Computed values

Crystal	Space group	System	experimental value	Method	Remark	Average volume per atom [Å3/atom]
La₂YF₃At₆	Cm, monoclinic	-	-	r2SCAN+D3(BJ)	-	31.9
Pt₃Co₇	Amm2, orthorhombic	-	-	MACE-MPA-0 (machine-learned potential)	-	12.5
La₃Pt₈Sb	R3m, rhombohedral	-	-	r²SCAN	-	20.2
palladium monosilicide	P6₃/mmc, hexagonal	P = 3 GPa	PdSi (Pnma) at ambient pressure: volume = 14.51 Å³/atom (diffraction)	LDA	-	14.8
NCl	P1̄, triclinic	-	-	rev-vdW-DF2	-	23.6
CsNb6S8	P-3	-	-	r²SCAN	-	18.9
V₃Se₂	I4/mmm, tetragonal	-	-	vdW-DF3-opt1	-	16.2
YCoGaTe₅	P1, triclinic	-	-	r2SCAN+rVV10	-	29.6
LaGa₂Al₂	I4/mmm, tetragonal	spin polarization neglected	-	r²SCAN	-	20.3
C6Cl4S4	P21/c	+2.4% uniaxial strain along [001]	-	r2SCAN+D3(BJ)	-	20.1
Ti₃Sn	Cmcm, orthorhombic	-	-	r²SCAN	-	18.1
In3AlSb2As2	P3m1	-	-	HSE06	-	30.2
Ba₂NiPt₄Ge₃	P4̄m2, tetragonal	-	-	r²SCAN	-	20.4
LiBeP	P4/nmm, tetragonal	-	volume = 13.15 Å³/atom (diffraction)	PBEsol+D3(BJ)	-	12.1
CaPdPO₆	P312, trigonal	-3.6% biaxial strain parallel to (0001)	-	PET-OMat-S (machine-learned potential)	-	11.3
Pt₈B₂P	C2/m, monoclinic	-	-	r²SCAN	-	14.2
LaYNi₄In₂	P6̄m2, hexagonal	-	-	PET-OMat-S (machine-learned potential)	-	18.8
GdY₂PtAu₂In₃	Amm2, orthorhombic	-	-	r²SCAN	-	22.6
RbAgCaH₄	I4mm, tetragonal	-	-	r²SCAN	-	18.8
Cu₄O(PO₄)₂	Pnma, orthorhombic	-	Cu4O(PO4)2 (P-1): volume = 11.21 Å³/atom (diffraction)	r²SCAN	-	11.3
Fe₃NiRh₆	P2₁/m, monoclinic	-	-	r²SCAN	-	13.2
ordered ZrCuSi₀.₅Ge₀.₅P	P2₁/m, monoclinic	2/2 SL	-	PBEsol	-	15.0
C6H10ClNPbS2	P-1	-	-	rVV10	doubtful: it relaxed to a cell whose proportions differ from the given one's by over 8%	11.7
AgCuIn₂SeSTe₂	P1, triclinic	-	-	MACE-MPA-0 (machine-learned potential)	-	29.1